Simulation summary

Rb2InScS4 in P2/m / MACE-MPA-0 (machine-learned potential) / wavenumber of the lowest-lying optical phonon at the Brillouin zone centre (negative if imaginary) 52.43 cm^-1
monoclinic AlAs3Cs6 in P21/m / r2SCAN+rVV10 / electron DOS mass m_de 0.35 m_0 / effective density of states in the conduction band at room temperature 5.2e+18 per cm³ / energy offset of the second conduction band from the first 0.44 eV / effective mass of holes 1.8 m_0 / m_dh* 1.9 m_0 / effective density of states in the valence band at room temperature 6.7e+19 per cm³
monoclinic C3N5Ta3W5 in Pm, neutral missing nitrogen atom (site 2 of 5), 32-atom cell, from the pure elements / r2SCAN / E_form 1.42 eV
hexagonal CaIn2Sb2 in P63/mmc, (10-12) surface plane / r2SCAN+rVV10 / γ_surf 0.72 J m-2
α-rhombohedral B, (21-31) surface plane / r2SCAN / γ_surf 2.49 J m-2
rhombohedral O12Y6Zr in R-3 / r2SCAN / heat of formation -3.58 eV/atom
Ba2YCu4O8 in Cmmm / vdW-DF2 / volume per atom 14.8 A^3/atom; vs observed: volume 13.47 Å³/atom (diffraction)
tetragonal MnPd12Sc3 in P4/mmm / r2SCAN / zz component of the Mn electric-field-gradient tensor in its principal axis system -0.12 ×10²¹ V/m² / EFG asymmetry parameter η at the Mn site 0.00 / Mn quadrupolar coupling constant C_Q (absolute value) 0.926 MHz / highest NQR transition frequency for Mn 0.278 MHz
CaZnP in C2/m / r2SCAN / slope of E_g(T) at room temperature -0.45 meV/K / zero-point motion correction to the bandgap -96 meV / ΔE_g at room temperature relative to the static-lattice gap -186 meV / E_g(300 K) − E_g(0 K) -90 meV / orientationally averaged clamped-ion permittivity 9.90
film of cubic Y3Al5O12(110) on tetragonal InGaAs2(112) [zincblende (110)] / r2SCAN+rVV10 / shortest distance across the interface 2.01 Å
Sc4Pt2Cu in R-3m / r2SCAN / wavelength of the reflectance dip 410 nm / R at the reflectance dip 29 %
tetragonal AcGdO8V2 in I-4m2 / r2SCAN / effective density of states in the valence band at room temperature 4.2e+20 per cm³ / valence-band separation E_v1 − E_v2 within the VBM spin channel 0.00 eV / separation of the valence-band edges of the two spin channels 0.02 eV
hexagonal CuNdSn in P63mc / HSE06 (remark: 4f levels left out) / theoretical bandgap 0.00 eV
rhombohedral Br6EuSn2 in R-3m / r2SCAN+U / mean atomic spin moment of europium including its induced spin density 6.97 μB
monoclinic CrFeO8P2 in C2/m / r2SCAN+U / shear modulus G 81 GPa / Young's modulus 198 GPa
orthorhombic AuCuS in Cmcm, at 300 K / r2SCAN / median speed of heat-carrying phonons along the highest-κ direction 2.3 km s⁻¹ / median relaxation time τ of the heat carriers in the direction of maximum thermal conductivity 8.0 ps
orthorhombic CuSi4Zr2 in Cmcm / r2SCAN / heat of formation -0.60 eV/atom
monoclinic As2PSn2Sr2 in C2/m / r2SCAN+rVV10 / zz component of the As electric-field-gradient tensor in its principal axis system -16.6 ×10²¹ V/m² / EFG asymmetry parameter η at the As site 0.42 / As quadrupolar coupling constant C_Q (absolute value) 125 MHz / highest NQR transition frequency for As 64.3 MHz / zz component of the P electric-field-gradient tensor in its principal axis system 12.6 ×10²¹ V/m² / EFG asymmetry parameter η at the P site 0.12
Zn4VPN6 in Cm / PBEsol / wavenumber of the lowest-lying optical phonon at the Brillouin zone centre (negative if imaginary) 118.1 cm^-1 / mean high-frequency relative permittivity 7.321 / directionally averaged long-wavelength refractive index 2.706
monoclinic GdO6SbSr2 in P21/c, at 600 K / r2SCAN / a-axis κ_ph within one 100 nm crystallite 1.6 W/m-K / κ_L along b in a single 100 nm grain 1.5 W/m-K / grain-interior phonon thermal conductivity parallel to c at 100 nm grain size 1.5 W/m-K
tetragonal AgAs4GaGeSi in I-4 / r2SCAN / net magnetization 0.00 μB per atom
cubic KO3Pt in Pn-3, neutral missing oxygen atom, O-rich / r2SCAN / E_form 2.03 eV
wurtzite-derived BeN2Si, (100) surface plane, BeN2Si termination above BeN2Si, from the bulk band edges / r2SCAN / VBM depth below vacuum 6.86 eV
WP2 in Cmc21 / HSE06 + spin-orbit coupling / undoped Seebeck coefficient at room temperature 3 μV/K / undoped Seebeck coefficient at 600 K 3 μV/K / undoped Seebeck coefficient at 900 K 1 μV/K
La5O4(SeO3)2Cl3 in C2/m / r2SCAN / electron effective mass m* 3.20 m_0
orthorhombic CGe4SiSn2 in Fmm2, +2.4% uniaxial strain along [001] / HSE06 (remark: without LO-TO splitting) / highest optical phonon frequency at Γ 566 cm^-1
hexagonal B16Rh9Sc5Y4Zr2 in P6/mmm / the RPA on formation and cohesion (on r2SCAN's orbitals) (remark: from hcp Zr) / RPA energy of formation ΔE_f -0.84 eV/atom
monoclinic C4H9N5 in C2/c, -1.5% biaxial strain in the (001) plane / r2SCAN / electron effective mass m* 3.96 m_0
tetragonal AlInSb2 in P-4m2 / r2SCAN + spin-orbit coupling (remark: The undoped crystal's own electrons and holes change the coefficient by 10 μV/K or more up to 10¹⁸ per cm³ at 900 K, and the second set's often at heavier doping and lower temperature too. Those values hang on the gap, and on giving electrons and holes the same relaxation time. r2SCAN usually makes a gap too narrow. HSE06 gives these bands a gap of 1.02 eV) / undoped electrical conductivity over relaxation time along the a axis at 600 K 0.0014 ×10¹⁸ per Ω m s / undoped electrical conductivity over relaxation time along the a axis at 900 K 0.042 ×10¹⁸ per Ω m s / undoped electrical conductivity over relaxation time along the c axis at 600 K 0.0013 ×10¹⁸ per Ω m s / undoped electrical conductivity over relaxation time along the c axis at 900 K 0.039 ×10¹⁸ per Ω m s
orthorhombic AlCa2Ga in Cmcm, lead replacing gallium, 1 in 8 / r2SCAN+SOC / density of states within about 0.4 eV of the Fermi energy 0.558 states/eV per atom
orthorhombic Ca2GaSn in Amm2 / r2SCAN / zz component of the Ga electric-field-gradient tensor in its principal axis system -2.61 ×10²¹ V/m² / EFG asymmetry parameter η at the Ga site 0.11 / Ga quadrupolar coupling constant C_Q (absolute value) 10.8 MHz / highest NQR transition frequency for Ga 5.41 MHz / zz component of the Sn electric-field-gradient tensor in its principal axis system -6.46 ×10²¹ V/m² / EFG asymmetry parameter η at the Sn site 0.97
RbMn3FeO8 in Cm / r2SCAN / mean atomic spin moment of iron including its induced spin density 4.74 μB